Simulation summary

Crystal  Space group  System  experiment  Theory  Remark  Result
HfNiIr2  P4/mmm  -  -  r²SCAN  -  NN Hf–Ir separation 2.72 angstrom; NN Ni–Ir separation 2.72 angstrom
Bi2CuF12  P-1  -  -  r²SCAN+rVV10  -  average volume per atom 13.2 Å3/atom
NiCrO3  P-1  -  -  r²SCAN+U  -  rigidity modulus 99.6 GPa; modulus of elasticity in tension 257 GPa; lateral contraction ratio ν 0.29; ρ_calc 5.50 g/cc; incompressibility K 202 GPa; elastic anisotropy index Aᵁ 0.08
PuTa6Cl18  R-3  -  -  r²SCAN+U  -  average volume per atom 26.6 Å3/atom
amorphous GeO2  -  Nb on Ge's site  -  HSE  this method failed its lab check; a learned potential made the glass; often metastable  σ[ε(0/-1)] over sites, level referenced to the VBM 0.86 eV
Ni15AlSb4  P4/mmm  -  -  r²SCAN  -  NN Ni–Al separation 2.50 angstrom; shortest Ni–Ni distance 2.50 angstrom; NN Ni–Sb separation 2.58 angstrom
Li3MnRuO6  C2  99Ru Mössbauer spectrum  -  r²SCAN  -  Ru IS vs. Ru metal 0.06 mm/s; ruthenium nuclear quadrupole coupling e²Qq 0.26 mm/s; electric field gradient Vzz at Ru 3.39 ×10²¹ V/m²; EFG asymmetry (Ru) 0.39
HfRuRhGa  F-43m  (001)-plane biaxial strain: +3%  -  r²SCAN  -  lowest q = 0 optical phonon frequency ν_opt (minus sign if imaginary) 152.5 cm-1
MnSnF4  C2  -  -  r²SCAN+U+rVV10  elastically unstable  ρ_calc 4.60 g/cc
Y6GeP2S3  C2/m  -  -  r²SCAN  -  real part of the dielectric function at 633 nm 4.3; imaginary part of the dielectric constant at a wavelength of 633 nm 6.1
SrH2(001)/Nb2O5(001) junction  -  -  -  r²SCAN+rVV10  -  interfacial work of separation 1.08 J m⁻²; shortest interfacial contact distance 1.87 angstrom; interface dipole -1.95 eV
CuScSb2S5  Cmc2_1  Cu on the Sc site (Cu_Sc), growth conditions giving the lowest defect formation energy  -  r²SCAN+rVV10 with HSE06 band edges  -  defect formation energy at the valence band maximum (q = -2) 2.59 eV; defect formation energy at the valence band maximum (q = -3) 4.59 eV; defect formation energy at the valence band maximum (q = -4) 5.83 eV
Rb4SSe  P4/mmm  (001)-plane biaxial strain: +0.5%  -  r²SCAN  -  lowest q = 0 optical phonon frequency ν_opt (minus sign if imaginary) 48.80 cm-1; mean high-frequency relative permittivity 3.041; n_avg (long-wavelength limit, mean over directions) 1.744; optical birefringence (extraordinary minus ordinary) 0.000
CuMnInSe3  Cm  -  -  r²SCAN+rVV10  -  energy above the convex hull 24 meV atom⁻¹; E_coh 3.70 eV/atom; ρ_calc 5.35 g/cc
Tl2O3  R-3c  -  Tl2O3 (cubic bixbyite-type, Ia-3): bulk modulus = 156 GPa (300 K, high-pressure angle-dispersive powder XRD)  r²SCAN  -  incompressibility 130 GPa
Ga4AsP3  P-43m  -  -  r²SCAN  -  binding energy Eb of the Frohlich hole polaron 9 meV; Fröhlich binding energy for electrons 8 meV
zinc-blende BePo  F-43m  -  density = 7.3 g/cm³ (sphalerite)  r²SCAN  -  energy above the convex hull 0.0 meV atom⁻¹; E_coh 3.11 eV/atom; ρ_calc 7.16 g/cc; ΔEf with SOC 0.000 eV/atom
In3Ga4BAs8  P3m1  -  -  GGA-PBEsol  -  formation enthalpy -0.09 eV/atom
C12H12CdI2N2  C2/c  -  -  r²SCAN+rVV10  -  elastic tensor component C11 14.1 GPa; elastic tensor component C12 5.6 GPa; elastic tensor component C13 13.0 GPa; elastic tensor component C22 34.7 GPa; elastic tensor component C23 5.8 GPa; elastic tensor component C33 20.2 GPa
Ag2AlSbSe4  P1  -  -  r²SCAN+rVV10 shifted to the HSE06 gap  -  n(589 nm) at 23° from c 3.36; index of refraction at 589 nm along a principal axis tilted 26° from a 3.39; real part of the refractive index at 589 nm with the electric field 41° off the b axis 4.26
YbHgO2  R-3m  -  -  r²SCAN  -  theoretical bandgap energy 0.00 eV
PdPt2Ni8  C2/m  -  -  r²SCAN  -  magnetic moment 0.67 μB/atom
SrCo3O6  C2/m  -  -  HSE  -  theoretical bandgap energy 2.74 eV
Fe2Te  P-3m1  sheet, 1 layer  -  HSE12s  -  magnetic moment 2.00 μB/atom
Mg4Rh5Ga  P4/mmm  -  -  r²SCAN  -  rigidity modulus 74.1 GPa; modulus of elasticity in tension 189 GPa; lateral contraction ratio ν 0.28; ρ_calc 7.83 g/cc; incompressibility K 141 GPa; elastic anisotropy index Aᵁ 0.12
C14 ScOs2  -  -  -  HSE06+D3  -  formation enthalpy -0.38 eV/atom
ZrMnSi  Pnma  -  -  r²SCAN  -  electric field gradient Vzz at Zr 2.45 ×10²¹ V/m²; EFG asymmetry (Zr) 0.44; unsigned quadrupole coupling constant (QCC) of Zr 10.4 MHz; highest-frequency Zr NQR line 3.01 MHz; electric field gradient Vzz at Mn 1.66 ×10²¹ V/m²; EFG asymmetry (Mn) 0.88
GdScO3(100)/tetragonal BaTiO3(110) junction, coincidence cell 2  -  -  -  r²SCAN+rVV10  -  interfacial work of separation 2.73 J m⁻²; shortest interfacial contact distance 1.98 angstrom; interface dipole -0.0214 eV
Sr2ZnN2  I4/mmm  La at the Sr position (La_Sr), growth conditions giving the lowest defect formation energy  -  r²SCAN with HSE06 band edges  further charges may be stable  formation energy with the Fermi level at midgap -0.23 eV
ScSi4B18C  C2/m  300 K  -  r²SCAN  -  frequency at which the normalised accumulated lattice thermal conductivity for 100 nm crystallites reaches 50% 177 cm-1; frequency at which the normalised accumulated lattice thermal conductivity for 100 nm crystallites reaches 90% 426 cm-1
Sr2Cu3O5  Cmmm  (010)-plane biaxial strain: -1%  -  r²SCAN  -  N(E) within ~0.2 eV of EF 0.306 states/eV per atom; E(ε) − E(0) 1.449 meV atom⁻¹; mean in-plane stress (negative in compression) -1.770 GPa
Fm-3m Li2Te(111) on P42/mnm SnO2(100), fit 2  -  -  -  r²SCAN+rVV10 with HSE06 band edges  -  valence band step from SnO2 to Li2Te 2.90 eV; conduction band step from SnO2 to Li2Te 2.97 eV